Calculated properties

[r2SCAN] CaFe2O4-type strontium indium oxide, under uniaxial strain of +2.4% in the [001] direction: mean atomic volume = 13.4 Å³/atom [measured: unstrained SrIn2O4 (Pnma): volume 13.10 Å³/atom (diffraction)]
[HSE06] Ba2Cu2SbO6 (#12): computed band gap in one spin channel = 2.83 eV
[r²SCAN+rVV10] YSc2Cu(110) (#63), d_slab = 12.7 Å: electronic density of states near the Fermi level (within about 0.2 eV) = 1.120 states/eV per atom
[HSE06] Cu2CdSiS2Te2 (#5), under uniaxial strain of +2% in the [001] direction: softest optical mode frequency at q = 0 (negative if unstable) = 52.74 cm-1
[PBEsol] WCr3 (Fm-3m), (110) surface, 6.2 Å film (remark: doubtful): electronic density of states near the Fermi level (within about 0.2 eV) = 1.041 states/eV per atom, spin polarization around the Fermi energy = -1.95 %, maximum local spin moment = 1.222 Bohr magnetons
[r2SCAN] CaAgGa (#62): ratio of absorption cross-section to particle volume for a small sphere suspended in water at wavelengths of 400 to 700 nm = 22 μm²/μm³, ratio of absorption cross-section to particle volume for a small sphere suspended in water at wavelengths of 700 to 1350 nm = 6.1 μm²/μm³
[r²SCAN with HSE06 band edges] Hf2ON2 (#139), substitutional Fe impurity at the Hf site: (0/-) thermodynamic transition level above the valence band edge = 1.30 eV, (0/-) thermodynamic transition level below the conduction band edge = 1.73 eV, (-/2-) thermodynamic transition level above the valence band edge = 2.77 eV
[harmonic phonons in HSE06 (as a correction to r²SCAN's)] SrAg2O2 (#141): maximum HSE06 phonon frequency at Γ (no NAC) = 540 cm-1, wavenumber of the largest imaginary mode at the HSE06 level (written as negative, 0 if absent) = -120 cm-1, lowest HSE06 optical phonon frequency at Γ (negative if imaginary) = -68 cm-1, HSE06 frequency of the softest primitive-cell-doubling mode (negative values denote imaginary frequencies) = -120.1 cm-1, maximum phonon frequency (HSE06) = 594 cm-1
[r²SCAN shifted to the HSE06 gap] Ba2AlRuO6 (R-3m): computed blueshift of the absorption onset from the bandgap = 0.18 eV, absorption threshold for vertical transitions at α = 10 μm⁻¹ = 3.00 eV, α_dir(589 nm) = 0.00 per μm, maximum theoretical PV efficiency for a 0.5-micrometer-thick absorber (direct absorption only) = 7.5 %
[r2SCAN] Li2Pt(10-10) (#191), outermost layer Li, subsurface Pt: surface formation energy = 0.79 J/m^2
[r²SCAN+rVV10] film of V2C(110) [Pbcn] on Bi2Ir2O7(110) [Fd-3m]: work of separation W_sep = 5.91 J/m^2, minimum atom–atom distance between film and substrate = 1.70 angstrom
[HSE06] AlPSe3S (#1): high-frequency relative permittivity = 5.56, refraction index = 2.36, n_max − n_min = 0.068, electronic zero-frequency reflectivity R(0) = 0.164, electronic polarizability = 21.5 Å³ per formula unit
[r2SCAN] ZrPd3 (#194): average QTAIM charge of Zr = 1.81 e, average QTAIM charge of Pd = -0.60 e
[r2SCAN] La2NiP2 (P63/mmc): spectral position of the reflectivity minimum = 410 nm, dip reflectance = 30 %
[r2SCAN] Sc2Mn3Si (#194): mean atomic volume = 16.1 Å³/atom
[r2SCAN] GeSi5N8 (#216), under uniaxial strain of +0.8% in the [111] direction: mean atomic volume = 8.6 Å³/atom
[r²SCAN+rVV10] Rb6HgS4 (P63mc): energy above the convex hull = 0.0 meV atom⁻¹, cohesive energy E_c = 2.79 eV/atom, density ρ = 3.83 g/cm³, formation energy with SOC = -1.158 eV/atom [measured: density 3.8 g/cm³ (hexagonal)]
[PBEsol] molybdenum hemicarbide (Mo2C) (#164): ρλ perpendicular to the c-axis = 8.873 10⁻¹⁶ Ω m², ρλ product along [001] = 6.158 10⁻¹⁶ Ω m²
[r2SCAN] CaMgZn2Al2 (P-3m1): electronic density of states near the Fermi level (within about 0.2 eV) = 0.335 states/eV per atom, direction-averaged ω_p = 5.177 eV, ω_p (basal plane) = 5.252 eV, ω_p ∥ c = 5.025 eV, direction-averaged resistivity scaling figure of merit (ρ_0λ) = 16.13 10⁻¹⁶ Ω m², ρλ perpendicular to the c-axis = 15.33 10⁻¹⁶ Ω m²
[rev-vdW-DF2] Ge2Sb2Se5 (#164), under uniaxial strain of +1% in the [1-100] direction: mean atomic volume = 25.4 Å³/atom
[r2SCAN] Zr4AlC2Bi (#187): spectral position of the reflectivity minimum = 470 nm, dip reflectance = 39 %
[r2SCAN] Ti4AlSb (C2/m): C46 = 2.7 GPa
[r²SCAN+rVV10] La6PtSb2 (#189): average QTAIM charge of La = 0.97 e, average QTAIM charge of Pt = -2.24 e, average QTAIM charge of Sb = -1.80 e
[HSE06 + spin-orbit coupling] LaBiS3 (P21/m), electrons: 300 K Seebeck coefficient when doped to 1e+18 carriers per cubic centimeter = -418 μV K⁻¹, 300 K Seebeck coefficient when doped to 1e+19 carriers per cubic centimeter = -228 μV K⁻¹, 300 K Seebeck coefficient when doped to 1e+20 carriers per cubic centimeter = -87 μV K⁻¹, 300 K Seebeck coefficient when doped to 1e+21 carriers per cubic centimeter = -17 μV K⁻¹